DFT results

CsCl-type RbBr (Pm-3m) / PET-OMAD-S (machine-learned potential) (remark: without LO-TO splitting) / ω_max(Γ): 73 cm-1 [experiment: RbBr (Fm-3m): highest zone-centre phonon 88 cm⁻¹ (film, far-infrared transmission)]
fluorite-type SrCl2 (Fm-3m), +3% biaxial strain in the (001) plane / DFT (LDA) (remark: without LO-TO splitting) / ω_max(Γ): 202 cm-1
D022 TiAl3 (I4/mmm), -0.8% uniaxial strain along [001] / DFT-PBEsol (remark: without LO-TO splitting) / ω_max(Γ): 349 cm-1
NiAs-type SnCu, under 2 GPa / DFT-r2SCAN (remark: without LO-TO splitting) / ω_max(Γ): 242 cm-1
B2AsSb (P-4m2), under biaxial strain of +1.2% in the (001) plane / PET-MAD-S 1.6 (machine-learned potential) (remark: without LO-TO splitting) / ω_max(Γ): 684 cm-1
CeZr2N4 (R-3m) / DFT-r2SCAN (remark: without LO-TO splitting) / ω_max(Γ): 615 cm-1
rock-salt cesium fluoride / DFT-PBEsol (remark: without LO-TO splitting) / ω_max(Γ): 119 cm-1 [experiment: CsF (Fm-3m): highest zone-centre phonon 127 cm⁻¹ (film, far-infrared transmission)]
InAl2P3 (I-4m2) / DFT-PBEsol (remark: without LO-TO splitting) / ω_max(Γ): 428 cm-1